Computed values

[r²SCAN] Ba2Pd6AlGe in C2/m, no. 12: modulus of the aluminum nuclear quadrupole coupling e²Qq/h = 16.9 MHz, highest nuclear quadrupole resonance frequency of aluminum = 5.06 MHz, electric field gradient (EFG) V_zz at germanium nuclei = -11.2 ×10²¹ V/m², EFG asymmetry parameter η at the Ge site = 0.18, modulus of the germanium nuclear quadrupole coupling e²Qq/h = 53.3 MHz, highest nuclear quadrupole resonance frequency of germanium = 8.86 MHz
[r²SCAN+rVV10] C2H5IN6PbS in P21/c, no. 14: mean atoms-in-molecules (AIM) basin volume for Pb = 24.7 Å3, mean atoms-in-molecules (AIM) basin volume for C = 6.0 Å3, mean atoms-in-molecules (AIM) basin volume for N = 13.2 Å3, mean atoms-in-molecules (AIM) basin volume for H = 3.8 Å3, mean atoms-in-molecules (AIM) basin volume for S = 30.5 Å3, mean atoms-in-molecules (AIM) basin volume for I = 51.4 Å3
[r²SCAN] cubic NaSbO3 in Fd-3m, no. 227: lattice vibrational free energy at 50 K = 65 meV atom⁻¹, lattice vibrational free energy at 100 K = 64 meV atom⁻¹, lattice vibrational free energy at 200 K = 54 meV atom⁻¹, lattice vibrational free energy at 298 K = 37 meV atom⁻¹, lattice vibrational free energy at 600 K = -53 meV atom⁻¹, lattice vibrational free energy at 1000 K = -227 meV atom⁻¹
[r²SCAN + SOC] Li2PdTeO6 in Pnn2: valence-band spin-splitting energy = 7 meV, VB spin-splitting coefficient α = 0.06 eV Å, spin-orbit-induced spin splitting in the conduction band = 6 meV
[HSE] Hf3V2Se9Te in P3m1, no. 156 (remark: doubtful: it includes the strain energy of another functional's geometry): formation energy from the elements = -1.21 eV atom⁻¹
[r²SCAN+rVV10] Ba8NiAg2 in C2/m: electric field gradient (EFG) V_zz at nickel nuclei = -2.79 ×10²¹ V/m², EFG asymmetry parameter η at the Ni site = 0.36, modulus of the nickel nuclear quadrupole coupling e²Qq/h = 10.9 MHz, highest nuclear quadrupole resonance frequency of nickel = 5.58 MHz, electric field gradient (EFG) V_zz at silver nuclei = 5.94 ×10²¹ V/m², EFG asymmetry parameter η at the Ag site = 0.02
[DFT-LDA] rock-salt YN in Fm-3m: bulk modulus K = 179 GPa
[M11] YCs2BiSeS3 in Pm, no. 6: computed band-gap energy = 6.90 eV
[r²SCAN] La8Mg2Ag in C2/m, no. 12: computed band-gap energy = 0.00 eV
[r²SCAN] LaMnRhP2 in I-4m2, no. 119: electric field gradient (EFG) V_zz at lanthanum nuclei = -1.87 ×10²¹ V/m², EFG asymmetry parameter η at the La site = 0.90, modulus of the lanthanum nuclear quadrupole coupling e²Qq/h = 9.32 MHz, highest nuclear quadrupole resonance frequency of lanthanum = 1.82 MHz, electric field gradient (EFG) V_zz at manganese nuclei = 1.90 ×10²¹ V/m², EFG asymmetry parameter η at the Mn site = 0.07
[MACE-MPA-0 (machine-learned potential)] ordered K2AuP0.5Sb0.5 in Amm2, no. 38: atomic volume = 32.2 Å3/atom
[r²SCAN + SOC] Ca2MgAsP in Cmc21, no. 36, holes: Seebeck coefficient S at T = 600 K and doping concentration 1e+18 cm⁻³ = 644 uV/K, Seebeck coefficient S at T = 600 K and doping concentration 1e+19 cm⁻³ = 447 uV/K, Seebeck coefficient S at T = 600 K and doping concentration 1e+20 cm⁻³ = 259 uV/K, Seebeck coefficient S at T = 600 K and doping concentration 1e+21 cm⁻³ = 114 uV/K
[r²SCAN+rVV10] TiSi2(010) [Cmcm] grown on AlGaAs2(001) [zincblende (100)] (remark: this method failed a lab check: work of separation): work of separation = 1.85 J/m2
[r²SCAN] Cu6Be2Si3 in Ibam, no. 72, (001) surface plane (remark: perhaps lowered by a distortion): γ_surf = 0.75 J/m2
[r²SCAN] Sc6AsSe5 in C2/m, no. 12: Sc 3d projected DOS at the Fermi level (states/eV per Sc atom) = 0.87, As 4s projected DOS at the Fermi level (states/eV per As atom) = 0.003, As 4p projected DOS at the Fermi level (states/eV per As atom) = 0.039, Se 4p projected DOS at the Fermi level (states/eV per Se atom) = 0.057
[r²SCAN+rVV10] Ra2CeS4 in Pbam: electric field gradient (EFG) V_zz at radium nuclei = -19.7 ×10²¹ V/m², EFG asymmetry parameter η at the Ra site = 0.22, electric field gradient (EFG) V_zz at cerium nuclei = 13.7 ×10²¹ V/m², EFG asymmetry parameter η at the Ce site = 0.69
[r²SCAN and HSE06] CaPdIrO6 in P-31c, no. 163: total (electronic + ionic) dielectric constant = 14.9
[r²SCAN] Rh2P in Fm-3m, no. 225: atomic volume = 13.9 Å3/atom; vs expt.: volume 13.90 Å³/atom (diffraction)
[r²SCAN+rVV10 shifted to the HSE06 gap] C11H14BCoF4 in Cc, no. 9: real part of the refractive index for E ∥ b at 589 nm = 1.69, refractive index n for 589 nm light polarised at 7° to the c axis = 1.70, refractive index at 589 nm for light polarized almost perpendicular to the bc plane = 1.86
[r²SCAN+rVV10 with HSE06 band edges] MgSiAs2(110)/ZnGeAs2(110) heterointerface (remark: not checked against measurements): valence band offset of the film with respect to the substrate = -0.62 eV, conduction band offset of the film with respect to the substrate = 0.11 eV
[r²SCAN+rVV10] Sr4LaY3Te8 in R-3m, no. 166: ρλ along the worst axis = 32.9 ×10⁻¹⁶ Ω m²
[r²SCAN+U+rVV10] RbTlFeBr4 in P21, no. 4: θ_CW = -4.9 K
[r²SCAN] Pt6CdAg3 in Pm, no. 6: frequency of the lowest Γ-point optical mode (negative values denote imaginary frequencies) = 35.35 1/cm
[r²SCAN + SOC] Sc2Mg2Ti in I4/mmm: m_orb(Ti) for M ∥ c = -0.010 μB